Calculated properties

Within r²SCAN, Al1 Sb1 Sr1 Te4 (space group P2/c, monoclinic) is found to have a total magnetic moment per atom of 0.0 Bohr magnetons per atom.
Co3 Sc1 (space group Pm-3m, cubic) was studied in r²SCAN, where its mean atomic volume equals 13 Å³/atom.
Within rigid-ion Morse (force field), Ruddlesden-Popper Sr2TiO4 (space group I4/mmm) (+1.5% biaxial strain in the (100) plane, other dimensions held) (remark: without LO-TO splitting) is found to have a top zone-centre optical mode of 675 cm^-1. Experiment gives unstrained Sr2TiO4 (I4/mmm) a highest zone-centre phonon of 578 cm⁻¹ (powder, Raman).
PbAl2SnO6 (space group P4/mmm) was studied in PET-OMat-S (machine-learned potential), where its softest optical mode frequency at q = 0 (negative if unstable) equals -189.5 cm^-1.
Within r²SCAN, elpasolite Cs2NaScF6 (space group Fm-3m) is found to have a total magnetic moment per atom of 0.0 Bohr magnetons per atom.
3R-CuRhO2 (+0.8% biaxial strain in the (0001) plane) was studied in revTPSS, where its calculated VBM–CBM gap equals 0.8 eV. As measured, CuRhO2 (R-3m) has an optical gap of 1.9 eV (roughly, at an unstated temperature, by diffuse reflectance, on a powder).
rock-salt PbSe (-2.4% biaxial strain in the (001) plane) was studied in PET-MAD-S 1.6 (machine-learned potential), where its mean atomic volume equals 28 Å³/atom. When unstrained PbSe (Fm-3m) is measured, the volume is 28.71 Å³/atom (diffraction).
Within GGA-PBEsol, C1 Mo1 W1 (space group P3m1, trigonal) is found to have a (ρλ)_avg over directions of 7.729 10⁻¹⁶ Ω m², a bulk resistivity × MFP, basal plane of 8.783 10⁻¹⁶ Ω m², a c-axis resistivity scaling figure of merit (ρ0λ) of 6.233 10⁻¹⁶ Ω m², a Poisson's ratio (Hill) of 0.278, an isotropic aggregate VP of 6.367 km/s and a transverse wave speed cT in a polycrystalline solid of 3.531 km/s.
Within r²SCAN, CaAuSi (space group P-6m2) (no spin) is found to have a shear modulus of 32 GPa and an elastic modulus of 84 GPa.
Within GGA-PBE, Au1 Cu3 Sn4 (space group P2/m, monoclinic) is found to have an average DOS within approximately ±0.4 eV of the Fermi level of 0.365 states/eV per atom.
Within r²SCAN, Cu1 Ge1 Lu1 (space group P63/mmc, hexagonal) (no spin) is found to have a calculated VBM–CBM gap of 0.0 eV.
Cl3 Cs1 Si1 (space group R3m, rhombohedral) was studied in r²SCAN, where its E_f equals -1.5 eV atom⁻¹.